* ScMn<sub>5</sub>Pt<sub>6</sub> (space group Cmmm, orthorhombic): DFT-r2SCAN average partial charge on scandium by Bader partitioning 1.66 e, average partial charge on manganese by Bader partitioning 0.93 e, average partial charge on platinum by Bader partitioning -1.05 e
* Tl2AsHS4 (space group P1): r2SCAN+rVV10 theoretical minimum direct band gap with spin-orbit coupling 1.97 eV
* La6PtAs2S3 (space group C2/m): r2SCAN+rVV10 band center ε_4s − E<sub>F</sub> of occupied As states -10.40 eV, arsenic 4p occupation number per atom 3.7, band center ε_4p − E<sub>F</sub> of occupied As states -2.41 eV, sulfur 3p occupation number per atom 4.6, band center ε_3p − E<sub>F</sub> of occupied S states -4.36 eV
* Eu<sub>5</sub>Sn<sub>3</sub>H (space group I4/mcm, tetragonal): DFT-r2SCAN D(E<sub>F</sub>) 1.14 per eV per atom
* Mn<sub>2</sub>FeSn (space group P4/mmm, tetragonal): vdW-DF-cx magnetic moment per atom 1.53 μ_B/atom [experiment: Mn2FeSn (alloy, P63/mmc): saturation moment per atom 1.045 μB (5 K, neutron powder diffraction)]
* Sr<sub>2</sub>Au<sub>5</sub>Ge (space group I4mm, tetragonal): DFT-r2SCAN mean Sr Bader volume 20.1 Å3, mean Au Bader volume 29.3 Å3, mean Ge Bader volume 16.6 Å3
* Sc3Mg2Hf2 (space group Cmmm): DFT-r2SCAN (remark: metallic, and in good metals electrons carry most of the heat) bulk/shear modulus ratio 1.77, longitudinal sound velocity v<sub>L</sub> 4.41 km/s, transverse sound velocity 2.51 km/s, average elastic wave velocity v<sub>m</sub> 2.79 km/s, θ<sub>Debye</sub> 290 K, minimum lattice contribution to the thermal conductivity 0.64 W/(m·K)
* MgCd2Se3 (space group P3m1): DFT (LDA) theoretical band-gap energy 0.74 eV
* MoFe3Si2 (space group P4/mmm), +1.6% uniaxial strain along [001]: DFT-PBEsol atomic volume 11.0 Å3/atom
* Cu<sub>3</sub>ZnCr<sub>8</sub>Se<sub>16</sub> (space group R3m, rhombohedral): DFT-r2SCAN single-axis rms displacement u<sub>rms</sub> (Cu, 298 K) 0.099 Å, single-axis rms displacement u<sub>rms</sub> (Zn, 298 K) 0.098 Å, single-axis rms displacement u<sub>rms</sub> (Cr, 298 K) 0.086 Å, single-axis rms displacement u<sub>rms</sub> (Se, 298 K) 0.086 Å
* C15 HfV<sub>2</sub>: DFT-r2SCAN lowest optical-branch frequency at the BZ center (negative for an imaginary mode) -145.2 cm-1
* Hf<sub>2</sub>Te<sub>3</sub>SCl<sub>4</sub> (space group Cm, monoclinic): DFT (LDA) (remark: doubtful: it includes the strain energy of another functional's geometry) formation energy -1.32 eV/atom